1. lithium hexafluoroarsenate (space group Fm-3m), in the unit cell of LiPF6: DFT-HSE06 (remark: without LO-TO splitting) highest phonon wavenumber at q = 0 (without LO–TO splitting) 754 1/cm; vs lab value: unstrained LiAsF6 (R-3): highest zone-centre phonon = 712 cm⁻¹ (powder, infrared absorption)
2. Sn2O3 (space group R-3): r²SCAN+rVV10 (remark: without LO-TO splitting) highest phonon wavenumber at q = 0 (without LO–TO splitting) 653 1/cm
3. TiV2C (space group Cmcm): PET-OMat-S (machine-learned potential) (remark: without LO-TO splitting) highest phonon wavenumber at q = 0 (without LO–TO splitting) 536 1/cm
4. ordered Rb1.5K0.5HgPb (space group Pm): PET-OMAD-S (machine-learned potential) (remark: without LO-TO splitting) highest phonon wavenumber at q = 0 (without LO–TO splitting) 134 1/cm